{"formula": "CsKCdO2", "sg": "Pnma", "xc": "DD-r²SCANH with spin-orbit coupling", "computed energy band gap [eV]": 4.0}
{"formula": "tetragonal SrLa2ZnO5", "sg": "#140", "xc": "DFT-PBE", "volume per atom [A^3/atom]": 15}
{"formula": "Na3H3Se2S", "sg": "P21/m", "xc": "r²SCAN+rVV10", "ΔE_f [eV per atom]": -0.7}
{"formula": "monoclinic ZrTi3Si4", "sg": "#6", "case": "(001) in-plane biaxial strain of -0.5%", "xc": "PET-MAD-S 1.6 (machine-learned potential)", "strain energy per atom [meV atom⁻¹]": 0.677, "avg. in-plane stress (+ = tension) [GPa]": -1.392}
{"formula": "orthorhombic PdPb4", "sg": "#68", "case": "under uniaxial strain of +0.5% in the [010] direction", "xc": "EAM (force field)", "strain energy per atom [meV atom⁻¹]": 0.018, "uniaxial stress (tension positive) [GPa]": 0.043}
{"formula": "tetragonal CdHgSe2", "sg": "#115", "xc": "HSEsol", "remark": "doubtful: it includes the strain energy of another functional's geometry", "E_mix (ref. HgSe and CdSe, both F-43m) [meV atom⁻¹]": 3.743}
{"formula": "CaAl2Si2-type BaMg2As2", "sg": "P-3m1", "xc": "DFT-PBE", "reciprocal of the direction-averaged inverse hole effective mass [m_0]": 0.268}
{"formula": "monoclinic BaGeP2S6", "sg": "#4", "xc": "DFT-r2SCAN", "minimum principal converse piezoelectric coefficient d with the field along the polar axis [pC/N]": -7.6, "k²_max (thickness-shear mode) [%]": 3.9, "max. clamped-film piezoelectric constant e31,f [C/m2]": 0.27, "largest ratio of the squared effective piezoelectric coefficient e31,f to the absolute permittivity [GPa]": 0.7}
{"formula": "triclinic Re2O4Cl5", "sg": "#1", "xc": "r²SCAN+rVV10", "volume per atom [A^3/atom]": 22, "lab value": "volume = 22.82 Å³/atom (diffraction)"}
{"formula": "trigonal Tl2SnP2S6", "sg": "#147", "xc": "r²SCAN, averaged at 300 K", "direction-averaged hole mass [m_0]": 0.76}
{"formula": "monoclinic Ga2Se3", "sg": "#12", "xc": "r²SCAN+D4", "mass density [g/cm3]": 4.80}
{"formula": "trigonal C2As2Te", "sg": "#164", "case": "2D form, thickness of 2 layers", "xc": "PBE+D3(BJ)", "cleavage energy [J/m²]": 0.7}
{"formula": "CsAlI4", "sg": "I41/amd", "xc": "DFT-HSE06", "computed energy band gap [eV]": 4.3}
{"formula": "hexagonal V2CN", "sg": "#187", "xc": "vdW-DF2", "ΔE_f [eV per atom]": -0.9}
{"formula": "InGa2AsP2", "sg": "C2", "xc": "r²SCAN+rVV10", "electron effective mass for density of states calculations [m_0]": 0.10, "effective electron mass m_n* in the direction of lowest mass [m_0]": 0.10, "electron effective mass in the heaviest direction [m_0]": 0.11, "energy separation to the next conduction band at the CBM [eV]": 0.47, "density of states effective mass of holes m_dh [m_0]": 1.07, "hole effective mass in the lightest direction [m_0]": 0.36}
{"formula": "orthorhombic Li2BaSn", "sg": "#59", "xc": "DFT-PBE", "net spin moment [μB per atom]": 0.0}